Computed values

MACE-MPA-0 (a learned potential that was trained on PBE), at its own relaxed structure and not DFT's gives rock-salt CrN (Fm-3m) a formation energy of -0.33 eV per atom. When it is measured, the formation enthalpy is -29.8 kcal/mol (298 K).
r²SCAN predicts that Ho2SbO2 (I4/mmm) has a formation energy of -3.03 eV per atom.
BLYP predicts that Hf2RuAu6 (C2/m, #12) (remark: doubtful: it includes the strain energy of another functional's geometry) has a formation energy of -0.33 eV per atom.
r²SCAN predicts that Ta2WRe (Fm-3m, #225) has a formation energy of -0.32 eV per atom.
r2SCAN+rVV10 gives zirconium ditelluride (ZrTe2) (P6_3mc, #186) a formation energy of -1.05 eV per atom. Measurements on ZrTe2 (P-3m1) find a formation enthalpy of -294.1 kJ/mol (powder, 298.15 K, fluorine combustion calorimetry).
r2SCAN+rVV10 gives In3SnBi2 (C2/c, #15) a formation energy of 0.08 eV per atom.
r2SCAN+rVV10 gives C18H6S3 (P2_1, #4) a formation energy of 0.13 eV per atom.
DFT-LDA gives CeSn3S8 (Pm-3m) (remark: doubtful: it includes the strain energy of another functional's geometry) a formation energy of -0.47 eV per atom.